scandium oxysulfide (0001) [P6$_3$/mmc]/silver selenate (001) [Fddd] stack | r²SCAN+rVV10 with HSE06 band edges | ΔE$_v$ (Sc$_2$O$_2$S relative to Ag$_2$SeO$_4$) 0.86 eV | ΔE$_c$ (Sc$_2$O$_2$S relative to Ag$_2$SeO$_4$) 2.07 eV
tetragonal Sr$_5$Pd$_2$Ag (space group No. 140) | DFT-r2SCAN | color coordinate L* 80 | a* coordinate in CIELAB color space 0.00 | b* (CIELAB color) 9 | colour coordinate C* (CIELAB) 9
monoclinic MgAg$_5$ (space group No. 12) | DFT-r2SCAN | DOS at the Fermi level 0.27 per eV per atom
orthorhombic CsGdMgSe$_3$ (space group No. 63) | DFT-HSE06 | computed electronic band gap 3.28 eV
tetragonal CuCdCr$_4$O$_8$ (space group No. 119) | r²SCAN+U | computed minimum direct energy gap 0.76 eV
hexagonal Y$_3$PdGa$_3$Ge$_2$ (space group No. 189) | DFT-r2SCAN | dip position in the reflection spectrum 560 nm | reflectance at the dip minimum 49 %
tetragonal Cs$_4$PtTe (space group No. 123) | DFT-r2SCAN | ΔE$_f$ -0.66 eV/atom
orthorhombic Ba$_6$Au$_2$Zn (space group No. 69) | r²SCAN+rVV10 | R at λ = 450 nm 37 % | R at λ = 550 nm 48 % | R at λ = 633 nm 57 % | R at λ = 650 nm 58 %
Sb2Se3 (space group C2/m), (201) surface, ending in Se over Se and Sb, from the bulk band edges | DFT-HSE06 | surface ionisation energy 5.39 eV; vs lab value: Sb2Se3 (orthorhombic, Pbnm setting, Pnma): surface ionisation energy = 5.13 eV ((100) face, XPS valence band edge and secondary electron cut-off)
monoclinic KHF (space group No. 12) | r²SCAN + spin-orbit coupling | spin-splitting energy ΔE (VB) 0.00 meV | linear-in-k valence-band spin-splitting parameter 0.00 eV Å | conduction-band spin splitting 0.00 meV | conduction band spin splitting parameter α$_c$ 0.00 eV Å
monoclinic Ni$_2$Pt$_6$Au (space group No. 12) | DFT-r2SCAN | max. atomic-sphere spin moment m$_s$ 1.21 Bohr magnetons
UWO5 (space group Pcca) | DFT-r2SCAN | highest magnetic moment on any atom 1.29 Bohr magnetons | magnetisation μ$_{0M}$ 0.00 T | E(lowest non-FM order) − E(FM) -30 meV per magnetic atom
tetragonal Pb$_2$ZrTiO$_6$ (space group No. 99), n-type conduction | r²SCAN + spin-orbit coupling | largest ratio of power factor to scattering time at 300 K 12 ×10¹⁰ W/(m K² s) | largest ratio of power factor to scattering time at 600 K 29 ×10¹⁰ W/(m K² s) | largest ratio of power factor to scattering time at 900 K 43 ×10¹⁰ W/(m K² s)
PdPb2 (space group I4/mcm) | DFT-r2SCAN | B$_0$ 74 GPa
(NH4)3Fe(PO3F)2F2 (space group P21/m) | r²SCAN+U+rVV10 | ΔE$_f$ -1.47 eV/atom
cubic Pd$_2$ZnAl (space group No. 225) | DFT-r2SCAN | crystallographic density D$_x$ 9.02 g cm⁻³ | decomposition energy (negative if stable) 12 meV/atom | cohesive energy per atom 4.06 eV/atom | D(E$_F$) 0.34 per eV per atom
rhombohedral Na$_3$VO$_3$S (space group No. 161) | DFT-r2SCAN | NLO coefficient d$_{powder}$ 3.98 pm/V | d$_{max}$ for E(2ω) ∥ E(ω) 5.59 pm/V | Miller's delta 0.413 pm/V
trigonal WSeS (space group No. 164), neutral $\mathrm{V_{S}}$ defect, S-rich growth conditions | r²SCAN+rVV10 | E$_f$ (unrelaxed) 3.69 eV | change in net magnetic moment 0.0 Bohr magnetons
A-Gd$_2$O$_3$, +1.5% (10-10) biaxial strain | HSE06+BSE (remark: doubtful) | binding energy of the lowest Q = 0 exciton 0.764 eV
orthorhombic MnFe$_2$PdNi$_2$ (space group No. 47), at 1.5 GPa | DFT-PBEsol | computed electronic band gap 0.00 eV
monoclinic CaMg$_5$Cl$_{12}$ (space group No. 12) | r²SCAN+rVV10 shifted to the HSE06 gap | direct absorption edge (α = 1 μm⁻¹) 6.95 eV | computed absorption edge offset above E$_g$ 0.11 eV | direct absorption edge (α = 10 μm⁻¹) 7.60 eV | absorption coefficient at 589 nm from direct transitions 0.00 per μm | ideal solar cell efficiency η (thickness L = 0.5 μm, direct absorption) 0.0 %
orthorhombic Na$_2$CoGeO$_4$ (space group No. 31) | r²SCAN+U | effective mass of electrons 0.43 m_0
D023 Pd$_3$In, -1% (110) biaxial strain | DFT-r2SCAN | mean density of states in a window of roughly ±0.2 eV centred on E$_F$ 0.345 states/eV per atom | elastic strain energy 2.150 meV/atom | mean biaxial stress (tension positive) -2.135 GPa
triclinic ScMg$_3$W$_6$Si$_8$ (space group No. 1) | DFT-PBEsol | excess of the DOS just below E$_F$ over the DOS just above E$_F$ -41 % | density of states on the low-DOS side of the Fermi energy 0.21 per eV per atom